DFT results

Compound; Space group; System; Functional; Remark; Result; lab value
TiNbRu2; Fm-3m; (110) surface, 4.4 Å film; DFT (LDA); doubtful: it includes the strain energy of another functional's geometry; surface energy 2.58 J/m²; -
KCoO2; I-42d; transition: Néel; r2SCAN+U fit to orders, Monte Carlo; -; T_N (fit to magnetic configurations) 678 K; -
aluminium arsenide (AlAs); -; +4.5% uniaxial strain along [001], other dimensions held; GW (G₀W₀@PBE); -; computed lowest direct band-gap energy E_dir 2.474 eV; unstrained AlAs (zinc blende, F-43m): smallest direct gap = 2.9 eV (photoresponse of surface barrier contact)
ScRhSi2; Pnma; -; DFT-r2SCAN; -; "formation energy ΔE_cp relative to the most competing phases -33 meV atom⁻¹; electronic DOS g(E_F) 0.17 per eV per atom"; -
NaRhO2; Fd-3m; -; DFT-r2SCAN; -; "calculated density 6.13 g/cm³; formation energy ΔE_cp relative to the most competing phases -77 meV atom⁻¹; E_coh per atom 4.40 eV/atom"; -
Al2NP; Pmc21; -; DFT-PBEsol; -; ΔH_f -0.87 eV/atom; -
BiInNi2O6; R3; -; PET-OMat-S (machine-learned potential); -; "G_VRH 64.24 GPa; Hill Young's modulus E_H 167.2 GPa; elastic constant C11 242.2 GPa; elastic constant C12 115.0 GPa; elastic constant C13 93.14 GPa; elastic constant C33 191.0 GPa"; -
LaI5; I4122; -; DFT-r2SCAN; -; "calculated density 4.07 g/cm³; E_coh per atom 2.82 eV/atom"; -
Y3Ni2Rh2I; P-6m2; -; r2SCAN+rVV10; -; "calculated density 6.81 g/cm³; E_coh per atom 5.23 eV/atom; electronic DOS g(E_F) 0.694 per eV per atom"; -
caustic soda (NaOH); Cm; -; DFT-r2SCAN; -; computed VBM–CBM gap 4.13 eV; -
Mg2MnO3; I4/mmm; double counting: following, kelvin: 600; PBEsol+DMFT at 600 K, paramagnetic; -; "DMFT band gap in the paramagnetic phase 3.6 eV; maximum persistent local magnetic moment along one axis in the paramagnetic state (DMFT) 4.8 μB; largest DMFT instantaneous on-site magnetic moment (z component) 4.84 μB"; -
rhombohedral aluminium carbide; -; at 4 GPa; DFT-PBEsol; -; "G_VRH 118.2 GPa; Hill Young's modulus E_H 291.2 GPa; elastic constant C11 352.6 GPa; elastic constant C12 135.8 GPa; elastic constant C13 63.56 GPa"; -